Simulation summary

K<sub>7</sub>Au<sub>3</sub>O<sub>2</sub> (No. 139); DFT-r2SCAN; energy above hull 20 meV/atom; cohesive energy 2.56 eV/atom; density 4.08 g/cm³; formation energy with spin-orbit coupling -0.698 eV/atom
BiGeF<sub>7</sub> (No. 4); DFT-r2SCAN; energy above hull 0.0 meV/atom; cohesive energy 4.01 eV/atom; density 5.44 g/cm³; formation energy with spin-orbit coupling -2.569 eV/atom
C<sub>13</sub>H<sub>21</sub>BrN<sub>2</sub>O (No. 2); r²SCAN+rVV10; energy above hull 110 meV/atom; cohesive energy 4.50 eV/atom; density 1.49 g/cm³
LiInAs<sub>2</sub>O<sub>7</sub> (No. 5); DFT-r2SCAN; energy above hull 5 meV/atom; cohesive energy 4.34 eV/atom; density 4.57 g/cm³
Ba<sub>6</sub>Sr<sub>3</sub>Mg (No. 11); DFT-r2SCAN; energy above hull 18 meV/atom; cohesive energy 1.95 eV/atom; density 3.21 g/cm³
CsCaPS<sub>4</sub> (No. 11); r²SCAN+rVV10; energy above hull 0.0 meV/atom; cohesive energy 4.06 eV/atom; density 2.95 g/cm³
EuLuCuS<sub>3</sub> (No. 63); DFT-r2SCAN; energy above hull 0.0 meV/atom; cohesive energy 5.12 eV/atom; density 6.56 g/cm³
RbPuSnCl6 (P312); r²SCAN+U; energy above hull 39 meV/atom; density 3.40 g/cm³
C<sub>5</sub>H<sub>4</sub>ClIN<sub>4</sub>O (No. 14); r²SCAN+rVV10; energy above hull 242 meV/atom; cohesive energy 4.70 eV/atom; density 2.52 g/cm³; formation energy with spin-orbit coupling -0.160 eV/atom
NiPo (P63/mmc); DFT-r2SCAN (remark: One compound that might be among its lowest competing phases, Ni23Po42 (structure by analogy, space group P-1, with 65 atoms in its primitive cell), went uncalculated, so the energy above the hull may be too low); energy above hull 102 meV/atom
C₄H₆CdClN₃O₃S (P1̄); r²SCAN+rVV10; energy above hull 205 meV/atom; cohesive energy 4.38 eV/atom; density 2.69 g/cm³
BaGeSiS<sub>4</sub> (No. 11); r²SCAN+rVV10; energy above hull 30 meV/atom; cohesive energy 4.53 eV/atom; density 3.42 g/cm³
Fe<sub>2</sub>TiGa (No. 123); DFT-r2SCAN; energy above hull 93 meV/atom; cohesive energy 4.41 eV/atom; density 7.31 g/cm³
ordered BaGe<sub>0.5</sub>Si<sub>1.5</sub>O<sub>5</sub> (No. 4); DFT-r2SCAN; energy above hull 17 meV/atom; cohesive energy 6.08 eV/atom; density 3.97 g/cm³
BaTa<sub>6</sub>O<sub>16</sub> (No. 38); DFT-r2SCAN; energy above hull 7 meV/atom; cohesive energy 7.30 eV/atom; density 8.14 g/cm³; formation energy with spin-orbit coupling -3.155 eV/atom
ZnVF<sub>6</sub> (No. 12); r²SCAN+U; energy above hull 5 meV/atom; density 3.66 g/cm³
CsK<sub>5</sub>At<sub>6</sub> (No. 12); r²SCAN+rVV10; energy above hull 14 meV/atom; density 4.52 g/cm³; formation energy with spin-orbit coupling -1.383 eV/atom
Na<sub>3</sub>Ca<sub>2</sub>TaS<sub>6</sub> (No. 12); DFT-r2SCAN; energy above hull 17 meV/atom; cohesive energy 4.46 eV/atom; density 3.34 g/cm³; formation energy with spin-orbit coupling -1.705 eV/atom
C28H30O2S2 (P-1); r²SCAN+rVV10; energy above hull 138 meV/atom; cohesive energy 4.90 eV/atom; density 1.35 g/cm³
BaPdS<sub>2</sub> (No. 63); r²SCAN+rVV10; energy above hull 15 meV/atom; cohesive energy 4.65 eV/atom; density 5.05 g/cm³
(H<sub>3</sub>O)<sub>2</sub>MgZr<sub>2</sub>(SO<sub>4</sub>)<sub>6</sub>·2H<sub>2</sub>O (No. 1); r²SCAN+rVV10; energy above hull 54 meV/atom; cohesive energy 4.57 eV/atom; density 2.68 g/cm³
rhombohedral AgBiSe<sub>2</sub>; DFT-r2SCAN; energy above hull 0.0 meV/atom; cohesive energy 2.87 eV/atom; density 7.93 g/cm³; formation energy with spin-orbit coupling -0.258 eV/atom [measured: AgBiSe2 (P-3m1): formation enthalpy = -94.1 kJ/mol (298 K, EMF); AgBiSe2 (room-temperature phase, hexagonal, P-3m1): density = 7.94 g/cm³ (298 K, X-ray)]
In3NpBr6 (P21/c); r²SCAN+U; energy above hull 37 meV/atom; density 4.76 g/cm³
Sn<sub>7</sub>TeBr<sub>12</sub> (No. 148); r²SCAN+rVV10; energy above hull 63 meV/atom; cohesive energy 2.94 eV/atom; density 4.36 g/cm³; formation energy with spin-orbit coupling -0.702 eV/atom
ordered Na<sub>0.5</sub>Li<sub>0.5</sub>ZnF<sub>3</sub> (No. 15); DFT-r2SCAN; energy above hull 84 meV/atom; cohesive energy 3.80 eV/atom; density 3.35 g/cm³
La5MgRe3O16 (P-1); DFT-r2SCAN; energy above hull 9 meV/atom; cohesive energy 6.50 eV/atom; density 7.91 g/cm³; formation energy with spin-orbit coupling -2.919 eV/atom
NpOCl<sub>4</sub> (No. 87); r²SCAN+rVV10; energy above hull 25 meV/atom; cohesive energy 4.11 eV/atom; density 4.22 g/cm³; formation energy with spin-orbit coupling -1.978 eV/atom
C<sub>18</sub>H<sub>17</sub>N<sub>3</sub> (No. 2); r²SCAN+rVV10; energy above hull 211 meV/atom; cohesive energy 5.05 eV/atom; density 1.29 g/cm³
NiSnF<sub>6</sub> (No. 148); r²SCAN+U; energy above hull 0.0 meV/atom; density 4.67 g/cm³; formation energy with spin-orbit coupling -2.583 eV/atom
NH<sub>4</sub>Fe(HPO<sub>3</sub>)<sub>2</sub> (No. 186); r²SCAN+U+rVV10; energy above hull 37 meV/atom; density 2.49 g/cm³
CsNaSnBr<sub>4</sub> (No. 11); r²SCAN+rVV10; energy above hull 94 meV/atom; cohesive energy 3.00 eV/atom; density 3.97 g/cm³; formation energy with spin-orbit coupling -1.383 eV/atom
HfTiO4 (P21212); DFT-r2SCAN; energy above hull 44 meV/atom; cohesive energy 7.25 eV/atom; density 7.15 g/cm³; formation energy with spin-orbit coupling -3.518 eV/atom [measured: HfTiO4 (Pbcn): density = 7.21 g/cm³; HfTiO4 (orthorhombic alpha-PbO2 type, disordered, Pbcn): formation enthalpy = -2034 kJ/mol (powder, 298 K, oxide-melt solution calorimetry with tabulated oxide enthalpies)]